Calculated properties

| Crystal | Space group | System | Functional | Remark | Result | experiment |
|---|---|---|---|---|---|---|
| Mn3OCl5 | P-1 | - | r2SCAN+U+rVV10 | - | energy above hull 116 meV/atom; density 3.19 g/cm³ | - |
| amorphous Ge32Te35S33 | - | - | r2SCAN+rVV10 | a learned potential made the glass | harmonic heat capacity (500 K) 0.309 J/(g K); harmonic heat capacity (600 K) 0.312 J/(g K) | - |
| AuBr<sub>6</sub>I<sub>2</sub>Tl | P-1, No. 2 | - | r2SCAN+rVV10 | - | energy above hull 46 meV/atom; cohesive energy 2.07 eV/atom; density 5.31 g/cm³; formation energy with spin-orbit coupling -0.256 eV/atom | - |
| AlPt<sub>4</sub>Y | Cmmm, No. 65 | - | r2SCAN meta-GGA | - | mean Bader basin volume (Y) 14.7 Å³; mean Bader basin volume (Pt) 21.2 Å³; mean Bader basin volume (Al) 5.4 Å³ | - |
| BMg<sub>2</sub>Pt<sub>4</sub> | Cmmm, No. 65 | - | DFT (PBEsol) | - | density of states within about 0.2 eV of the Fermi level 0.300 states/eV per atom | - |
| ClOTb | P4/nmm, No. 129 | - | r2SCAN meta-GGA | - | energy of formation -3.46 eV per atom | formation enthalpy -981.8 kJ/mol (powder, average of published experimental values) |
| CsHo<sub>2</sub>Te<sub>3</sub> | R3m, No. 160 | - | DFT (PBEsol) | - | volume 33.7 Å³ per atom | - |
| As<sub>2</sub>RhTi<sub>6</sub> | P-62m, No. 189 | - | r2SCAN meta-GGA | - | electrons per atom (filled shells, As 4p) 3.9; band centre from the Fermi level (filled shells, As 4p) -4.14 eV | - |
| tetragonal BaO<sub>3</sub>Ti | P4mm, No. 99 | - | AM05 | - | volume 12.8 Å³ per atom | volume 12.85 Å³/atom (diffraction) |
| kyanite-type Al<sub>2</sub>GeO<sub>5</sub> | - | point defect Al<sub>Ge</sub>, site 2i at 0.31 0.29 0.67 | r2SCAN with HSE06 band edges | further charges may be stable | zero phonon line (electron capture at charge 0) 4.21 eV; relaxation energy (electron capture at charge 0) 1.43 eV; mean phonon energy (electron capture at charge 0) 74 meV; lower bound on the Huang Rhys factor (electron capture at charge 0) 19.4; classical barrier to nonradiative capture (electron capture at charge 0) 1.34 eV; emission peak if radiative (electron capture at charge 0) 2.77 eV | - |
| ferroelectric orthorhombic ZrO<sub>2</sub>(210) covered by TaN(11-20) [P-6m2] | - | - | r2SCAN+rVV10 | - | shortest distance across 1.96 Å; interface dipole 1.52 eV | - |
| CaZnIrO5 | C2/c | - | r2SCAN meta-GGA | - | mean electron mass 2.10 electron masses | - |
| CuLa<sub>2</sub>O<sub>12</sub>Sr<sub>2</sub>Ti<sub>3</sub> | P4/mmm, No. 123 | - | r2SCAN+U | - | energy above hull 36 meV/atom; density 5.58 g/cm³ | - |
| BF<sub>2</sub>KO | P2<sub>1</sub>/c, No. 14 | - | r2SCAN meta-GGA | - | electrons per atom (filled shells, F 2p) 5.6; band centre from the valence band top (filled shells, F 2p) -3.35 eV | - |
| Be<sub>2</sub>F<sub>8</sub>LiNa<sub>3</sub> | P2<sub>1</sub>/c, No. 14 | - | r2SCAN meta-GGA | - | hole mass (at 23° from [10−1]) 40 m_e | - |
| Ge<sub>2</sub>Ni<sub>2</sub>U(103) slab | I4/mmm, No. 139 | outermost layer Ni, subsurface Ge | r2SCAN meta-GGA | - | surface energy 1.22 J/m² | - |
| FeMgY<sub>2</sub> | P4/mmm, No. 123 | - | r2SCAN + SOC | - | orbital moments (spins along c, Y) -0.002 μB; orbital moments (spins along c, Fe) 0.054 μB; orbital moments (spins along a, Y) -0.003 μB; orbital moments (spins along a, Fe) 0.057 μB | - |
| CuIrSc<sub>2</sub> | P4/mmm, No. 123 | - | r2SCAN meta-GGA | - | permittivity at 633 nm (ε1) -3.1; permittivity at 633 nm (ε2) 10 | - |
| SrAs2O4 | C2 | - | r2SCAN + SOC | - | valence spin splitting 0.00 meV; conduction spin splitting 0.00 meV | - |
| InGaP<sub>2</sub>(110)–Au interface | - | - | r2SCAN meta-GGA | - | interface energy 0.480 J/m² | - |
| MAX-phase Hf<sub>2</sub>NSn(0001) slab | - | - | r2SCAN meta-GGA | - | surface energy 1.49 J/m² | - |
| AsCa<sub>2</sub>MoO<sub>12</sub>PTh | I4<sub>1</sub>md, No. 109 | - | r2SCAN+U, scaled to measurement | - | energy of Mn²⁺'s emission from r2SCAN+U 2.29 eV | - |
| Cu<sub>2</sub>Fe<sub>3</sub>O<sub>24</sub>P<sub>6</sub>Ti | P1, No. 1 | - | r2SCAN+U | - | magnetisation 0.33 T; spin polarisation at Fermi level 46 % | - |
| Ga<sub>2</sub>AsP(100) [zincblende (110)] with an AuSn(10-11) overlayer | - | - | r2SCAN+rVV10 with HSE06 band edges | this method failed a lab check: a barrier's change between two metals on one substrate | electron barrier 1.27 eV; hole barrier 0.49 eV | - |
| α-CV<sub>2</sub> | - | - | DFT (PBEsol) | - | volume 10.6 Å³ per atom | volume 10.99 Å³/atom (diffraction) |
| N<sub>12</sub>P<sub>6</sub>SZn<sub>4</sub> | I-43m, No. 217 | point defect S<sub>N</sub>, in equilibrium with the phases into which the crystal would decompose | r2SCAN with HSE06 band edges | - | formation energy with Fermi level at valence band top (charge +1) 0.11 eV; formation energy with Fermi level at valence band top (charge 0) 4.82 eV; formation energy with Fermi level at valence band top (charge -1) 8.45 eV | - |
| O<sub>4</sub>VZn<sub>2</sub> | Imma, No. 74 | - | r2SCAN+U | - | mean phonon frequency (Zn) 178 cm-1; mean phonon frequency (V) 288 cm-1; mean phonon frequency (O) 440 cm-1 | - |
| Tl2CeP2S7 | P21/c | on the r2SCAN+rVV10 structure | r2SCANh | - | calculated band gap 2.69 eV | - |
| As<sub>2</sub>Sb<sub>2</sub>Ti<sub>3</sub>Zr | P3m1, No. 156 | - | r2SCAN meta-GGA | - | unscreened plasma energy of free electrons 2.17 eV; least unscreened plasma energy over polarisations 1.83 eV; lowest plasmon 18.13 eV; sunlight absorbed by an opaque piece 48 %; daylight through a 10 nm film 27 %; width of hyperbolic range 0.00 eV | - |
| I<sub>6</sub>K<sub>2</sub>Th | P-31m, No. 162 | - | r2SCAN+rVV10 | - | volume 47.9 Å³ per atom | - |
| AuCs<sub>3</sub>Po | P6<sub>3</sub>/m, No. 176 | - | r2SCAN+rVV10 | - | permittivity at 633 nm (ε1) 4.3; permittivity at 633 nm (ε2) 0.67 | - |
| melt-quenched amorphous O<sub>45.45</sub>Hf<sub>18.18</sub>Si<sub>18.18</sub>N<sub>18.18</sub> | - | point defect N<sub>O</sub>, mean over sites, Fermi level at the valence band's top, against N2 molecules and O2 molecules | HSE06 hybrid DFT | this method failed its lab check in oxides; a learned potential made the glass | formation energy (charge +1) 3.47 eV; formation energy (charge 0) 4.80 eV; formation energy (charge -1) 5.90 eV | - |